| crystal | symmetry | functional | calculated E_gap [eV] | measured |
|---|---|---|---|---|
| gallium antimonide (GaSb) | R-3m, No. 166 | DFT-HSE06 | 0.5 | GaSb (zinc blende, F-43m): band gap 0.72 eV (300 K, optical absorption) |
| cesium tetrafluoroborate (CsBF4) | Pnma, No. 62 | DD-RSH-CAM with spin-orbit coupling | 14.8 | - |